Calculated properties

Compound; Space group; System; Functional; Computed band gap E_g [eV]; experimental value
6H-RuBaO3; P6_3/mmc, no. 194; -; r²SCAN; 0.00; -
Th3P4-type Hf3N4; -; +2.4% strain applied along the [111] axis; GGA-PBEsol; 1.00; unstrained Hf3N4 (I-43d): band gap = 2.05 eV (soft X-ray absorption and emission spectroscopy)
monoclinic Sn2CoCu3Ag2; Pm, no. 6; P = 6 GPa; WC; 0.00; -
trigonal CuSrAtO6; P312, no. 149; -; r²SCAN; 1.39; -